DFT results

Q: What does r2SCAN+U give for CaNiO2 (#15)?
A: The computed band gap is 3.4 eV.

Q: What does r2SCAN meta-GGA give for Ti7Ir6Pt3N3 (#221)?
A: The density is 13.99 g/cm³, the energy above competing phases is 238 meV/atom, the cohesive energy is 6.61 eV/atom and the states at Fermi level is 0.44 per eV per atom.

Task: estimate the r2SCAN meta-GGA result for Fe2Co3Ga (#164).
Answer: resistivity times mean free path along worst axis 17.9 ×10⁻¹⁶ Ω m² and spin polarisation of current 100 %

Q: What does r2SCAN meta-GGA give for Eu(NH3)(BH4)2 (#62)?
A: The energy above hull is 0.0 meV/atom, the cohesive energy is 3.42 eV/atom and the density is 2.54 g/cm³.

Task: estimate the r2SCAN meta-GGA result for ferroelectric rubidium dihydrogen phosphate (#43).
Answer: bulk over shear modulus 2.01, longitudinal sound speed 3.98 km/s, transverse sound speed 2.18 km/s, mean sound speed 2.43 km/s, Debye temperature 305 K and minimum lattice thermal conductivity 0.83 W/(m K)

Q: What does r2SCAN meta-GGA give for Pb2MoO3F4 (#9)?
A: The mean Bader charge (Pb) is 1.62 e, the mean Bader charge (Mo) is 2.83 e, the mean Bader charge (O) is -0.98 e and the mean Bader charge (F) is -0.78 e.

Task: estimate the r2SCAN meta-GGA result for LaLu3O6 (Pmn21) (+2% biaxial strain in the (100) plane).
Answer: lattice constant a 3.263 Å, lattice constant b 6.085 Å, lattice constant c 13.42 Å, density 9.470 g/cm³, mean distance to the nearest neighbour 2.271 Å and shortest distance from O to its first shell of neighbours 2.166 Å

Task: estimate the r2SCAN meta-GGA result for ZrCoSn (#189).
Answer: field gradient Vzz (Zr) 3.37 ×10²¹ V/m², field gradient's asymmetry (Zr) 0.69, quadrupole coupling size (Zr) 14.4 MHz, highest NQR line (Zr) 4.00 MHz, field gradient Vzz (Sn) -4.43 ×10²¹ V/m² and field gradient's asymmetry (Sn) 0.09

Q: What does r2SCAN+rVV10 shifted to the HSE06 gap give for C12H19Ga (P-1)?
A: The onset of direct absorption at 1 per μm is 4.74 eV, the computed onset above band gap is 0.07 eV, the onset of direct absorption at 10 per μm is 4.99 eV, the direct absorption at 589 nm is 0.00 per μm and the efficiency of an ideal solar cell 0.5 μm thick by direct absorption is 0.0 %.

Q: What does r2SCAN meta-GGA give for Ba2RhCuGa6 (R-3m)?
A: The resistivity times mean free path along worst axis is 26.6 ×10⁻¹⁶ Ω m².

Task: estimate the r2SCAN with hybrid band edges result for an a-LaLuO3/4H-SiC gate stack (remark: a learned potential made the glass; this method failed a lab check: barrier for electrons).
Answer: electron barrier 0.147 eV

Task: estimate the r2SCAN+rVV10 result for a HfIr3(110)/AlGaAs2(100) [zincblende (110)] junction.
Answer: shortest distance across 2.30 Å and interface dipole 0.21 eV

Q: What does r2SCAN+rVV10 give for RbAuI6 (P-1)?
A: The nearest neighbours (Au–I) is 2.65 Å, the nearest neighbours (I–I) is 2.81 Å and the nearest neighbours (Rb–I) is 3.67 Å.

Q: What does r2SCAN+rVV10 give for the (001) surface plane of Sc5Sb4Te (#71) (outermost layer half a plane of ScTe, subsurface Sb)?
A: The tensile surface stress averaged over directions is 0.8 N/m.

Task: estimate the r2SCAN meta-GGA result for BaSb2O6 (P-31m).
Answer: rms displacement along one axis (O, 0 K) 5.7 pm, rms displacement along one axis (O, 300 K) 9.5 pm, rms displacement along one axis (Sb, 0 K) 3.1 pm, rms displacement along one axis (Sb, 300 K) 7.2 pm, rms displacement along one axis (Ba, 0 K) 3.9 pm and rms displacement along one axis (Ba, 300 K) 9.5 pm

Task: estimate the r2SCAN+rVV10 result for MnRh3Sb4 (Pm).
Answer: magnetic moment 0.0 μB per atom

Task: estimate the r2SCAN with HSE06 band edges result for O_Cl in Suzuki phase Na6CdCl8 (site 24e at 0.24 0 0, in the growth that favours it most).
Answer: formation energy with Fermi level at valence band top (charge +2) 0.46 eV, formation energy with Fermi level at valence band top (charge +1) 0.54 eV, formation energy with Fermi level at valence band top (charge 0) 2.22 eV and formation energy with Fermi level at valence band top (charge -1) 4.84 eV

Q: What does r2SCAN meta-GGA give for Cs2ReO2F4 (C2/m)?
A: The electron effective mass is 24.00 electron masses.

Task: estimate the r2SCAN meta-GGA result for Heusler Ni2ZrIn (Fm-3m).
Answer: volume 15 Å³ per atom

Task: estimate the vdW-DF result for ScTiMo4 (#216).
Answer: density of states within about 0.2 eV of the Fermi level 0.803 states/eV per atom

Q: What does r2SCAN meta-GGA give for SrAu2Ga2 (P4/nmm)?
A: The phonon energy below which half of the resistivity at 77 K lies is 5.1 meV.

Task: estimate the r2SCAN meta-GGA result for SrTiSi2O7 (#63).
Answer: electron mass (along a) 1.7 m_e and electron mass (along c) 14 m_e

Task: estimate the r2SCAN shifted to the HSE06 gap result for CeUO5 (#15).
Answer: onset of direct absorption at 1 per μm 3.61 eV, computed onset above band gap 0.45 eV, onset of direct absorption at 10 per μm 3.82 eV, direct absorption at 589 nm 0.00 per μm and efficiency of an ideal solar cell 0.5 μm thick by direct absorption 0.9 %

Task: estimate the HSE06 hybrid DFT result for Li6MgTe4 (Cmcm).
Answer: computed least direct gap 3.24 eV

Task: estimate the r2SCAN+rVV10 result for Cu(CO)(HSO4) (P21/c).
Answer: quadrupole coupling size (H) 0.194 MHz, highest NQR line (H) 0.154 MHz, field gradient Vzz (C) -7.30 ×10²¹ V/m², field gradient's asymmetry (C) 0.01, field gradient Vzz (S) 3.77 ×10²¹ V/m² and field gradient's asymmetry (S) 0.40

Task: estimate the r2SCAN+rVV10 result for C4H7N3O2 (#14).
Answer: volume 8 Å³ per atom
Experimentally, it has a volume of 8.77 Å³/atom (97 K, diffraction).

Task: estimate the r2SCAN+U result for SrVSi2O6 (#15).
Answer: field gradient Vzz (Sr) 7.77 ×10²¹ V/m², field gradient's asymmetry (Sr) 0.39, quadrupole coupling size (Sr) 57.3 MHz, highest NQR line (Sr) 9.43 MHz, field gradient Vzz (V) 0.76 ×10²¹ V/m² and field gradient's asymmetry (V) 0.17

Task: estimate the HSE06 hybrid DFT result for W3MoSe2S6 (#156).
Answer: computed least direct gap 1.07 eV, computed band gap with spin-orbit coupling 0.78 eV and computed least direct gap with spin-orbit coupling 0.78 eV

Q: What does r2SCAN meta-GGA give for Ca4SiP4 (#137)?
A: The mean Bader basin volume (Ca) is 14.2 Å³, the mean Bader basin volume (Si) is 8.6 Å³ and the mean Bader basin volume (P) is 35.7 Å³.

Q: What does r2SCAN meta-GGA give for the (0001) surface plane of C14 ScFe2 (#194)?
A: The work function is 3.1 eV.

Q: What does MACE-MPA-0 (machine-learned potential) give for a neutral Al vacancy in BaAgAlH6 (F-43m) (36-atom cell, from the pure elements)?
A: The formation energy is 1.5 eV.

Q: What does HSE06 hybrid DFT give for TlSb3S5 (#14)?
A: The computed least direct gap is 2.15 eV, the computed band gap with spin-orbit coupling is 2.07 eV and the computed least direct gap with spin-orbit coupling is 2.09 eV.